Simulation summary

We ran r²SCAN on B2 YAu in Pm-3m and found that its cell volume per atom is 23.0 Å^3/atom. Experiment gives it a volume of 22.54 Å³/atom (diffraction).
When KMg<sub>2</sub>Zn<sub>2</sub>P<sub>3</sub> in R-3m is calculated with r²SCAN, the cell volume per atom is 21.6 Å^3/atom.
We ran PBEsol on ilmenite-type MgGeO<sub>3</sub> (at 12 GPa) and found that its calculated minimum direct band gap is 4.590 eV. In experiments on MgGeO3 (Pbca) at ambient pressure, the optical gap is 5.68 eV (polycrystal, 295 K, diffuse reflectance).
We ran PET-OMAD-S (machine-learned potential) on Ta3Sb in Pm-3n and found that its formation energy from the elements is -0.15 eV per atom.
When H<sub>2</sub>CdO<sub>2</sub> in P-3m1 (-0.8% isotropic strain within the (0001) plane) is calculated with PBEsol on HSE06 bands + SOC, the spherically averaged electron mobility μ<sub>n</sub> (300 K) is 108.0 cm²/Vs, the 300 K electron mobility averaged within the strain plane is 120.2 cm²/Vs and the electron drift mobility at room temperature, perpendicular to the strain plane is 83.67 cm²/Vs.
We ran r²SCAN+rVV10 on Mg<sub>2</sub>BiI in R-3m and found that its electron density-of-states effective mass is 1.26 m₀, its smallest principal value of the conduction-band effective mass tensor is 0.28 m₀, its maximum directional electron effective mass is 0.66 m₀, its energy separation to the next conduction band at the CBM is 0.46 eV, its m*<sub>DOS</sub>,h is 2.03 m₀ and its effective hole mass m<sub>h</sub>* along the direction of smallest mass is 0.49 m₀.
When ReCo in Pmma is calculated with r²SCAN, the bulk modulus B<sub>0</sub> is 297 GPa.
We ran PBEsol on half-Heusler HfPtGe (-1% isotropic strain within the (110) plane) and found that its G<sub>VRH</sub> is 66.96 GPa, its E<sub>Hill</sub> is 177.9 GPa, its energy relative to the unstrained structure is 3.810 meV/atom, its half-trace of the in-plane stress tensor (compression negative) is -2.886 GPa and its ν<sub>H</sub> is 0.329.
When MnAl<sub>2</sub>BO<sub>6</sub> in P2<sub>1</sub> is calculated with r²SCAN+U, the cell volume per atom is 8.7 Å^3/atom.
When B2NP in R3m is calculated with optB88-vdW, the average electron effective mass is 0.42 m₀.
We ran HSE (33% exact exchange) defect and phase energies in mass action on a crystal of ZnTe grown at anion share 1 and a temperature of 900 °C, with lithium doping of 10^19 per cm³ (remark: in holes, at the solubility limit) and found that its log10 of the doping limit in cm⁻³ is 19.58.
When Zr3MoO8 in I-42m (no spin) is calculated with r²SCAN, the cell volume per atom is 11.1 Å^3/atom.
We ran optB86b-vdW on demicheleite-(Cl) (BiSCl) in Pnma and found that its D<sub>calc</sub> is 5.96 g/cc and its energy relative to competing phases is -37 meV/atom. Experiment gives it a density of 6.04 g/cm³ (298 K, X-ray).
When Na<sub>2</sub>RuTaO<sub>6</sub> in P2<sub>1</sub>/c is calculated with r²SCAN, the D<sub>calc</sub> is 6.29 g/cc and the cohesion energy is 5.48 eV per atom.
We ran PET-OMAD-S (machine-learned potential) on GaB3P4 in P-43m and found that its bulk modulus B<sub>0</sub> is 136 GPa.
We ran the free ion's multiplets on EuBO<sub>3</sub> in R3m and found that its effective paramagnetic moment μ<sub>eff</sub> of the isolated f-electron ion at room temperature is 3.1 μ_B.
When VO in Pbcm is calculated with r²SCAN+U, the calculated smallest valence-to-conduction band separation at the same k-point is 1.04 eV.
When Tl(IO<sub>3</sub>)<sub>3</sub> in R-3 is calculated with r²SCAN+rVV10, the formation energy from the elements is -0.44 eV per atom.
We ran r²SCAN on Be<sub>4</sub>IBrF<sub>6</sub> in Cm and found that its formation energy from the elements is -2.83 eV per atom.
We ran DD-RSH-CAM with spin-orbit coupling on NaCd<sub>4</sub>P<sub>3</sub> in R-3m and found that its offset of the lowest direct gap above the band gap calculated with DD-RSH-CAM is 0.00 eV.
When Sr2ZnN2 in I4/mmm (+2.25% biaxial strain in the (001) plane) is calculated with GW (G0W0 from PBE), the calculated minimum direct band gap is 1.655 eV.
When Li<sub>2</sub>Si<sub>6</sub>O<sub>13</sub> in P-1 is calculated with a fit to the RPA's screening (on r²SCAN's bands), the screening wave vector is 1.33 Å⁻¹.
We ran rSCAN on wurtzite MgO in P6<sub>3</sub>mc and found that its cell volume per atom is 11.7 Å^3/atom. In experiments on MgO (Fm-3m), the volume is 9.34 Å³/atom (diffraction).
We ran r²SCAN on cubic SrF<sub>2</sub> and found that its formation energy from the elements is -4.24 eV per atom. In the lab, SrF2 (Fm-3m) shows a formation enthalpy of -288.89 kcal/mol.
We ran PBEsol on Pd<sub>5</sub>InSe in P4/mmm and found that its 300 K nanowire resistivity for a square cross section 8 nm on a side is 38.0 micro-ohm cm.
We ran PBEsol on Li2UO4 in C2/m (temperature: 300) and found that its phonon thermal conductivity κ<sub>ph</sub> in the best heat-conducting direction at room temperature (Boltzmann transport, PBEsol functional) is 20.86 W/(m·K), its smallest eigenvalue of the κ<sub>lat</sub> tensor at room temperature (PBEsol) is 5.53 W/(m·K), its κ<sub>L</sub>,max/κ<sub>L</sub>,min (PBEsol, 300 K) is 3.8, its directionally averaged isotopically pure lattice thermal conductivity κ<sub>lat</sub> at room temperature from the Boltzmann transport equation with the PBEsol functional is 11.53 W/(m·K), its mean frequency-normalised phonon broadening at room temperature from Boltzmann transport with the PBEsol functional is 2.5 % and its fraction of lattice thermal conductivity due to wave-like tunneling at room temperature from the Boltzmann transport equation with PBEsol is 3 %.
When NaPd<sub>3</sub>O<sub>4</sub> in Pm-3n is calculated with r²SCAN, the magnetization M is 0.00 μB per atom.
When POBr<sub>9</sub> in P-1 is calculated with r²SCAN+D4, the D<sub>calc</sub> is 3.54 g/cc.
We ran r²SCAN+D4 on LuBa<sub>2</sub>Cu<sub>3</sub>O<sub>6</sub> in P4/mmm and found that its near-Fermi-level density of states (DOS, window half-width ≈ 0.4 eV) is 0.359 states/eV per atom.
We ran r²SCAN on RuNbN<sub>2</sub> in P-3m1 and found that its formation energy from the elements is -0.14 eV per atom.
We ran r²SCAN+U on K<sub>4</sub>V<sub>13</sub>O<sub>8</sub>F<sub>14</sub> in Cmmm and found that its maximum local magnetic moment is 2.26 μ_B.
We ran r²SCAN+rVV10 on RuOsGe<sub>3</sub> in Pbcn and found that its magnetization M is 0.00 μB per atom.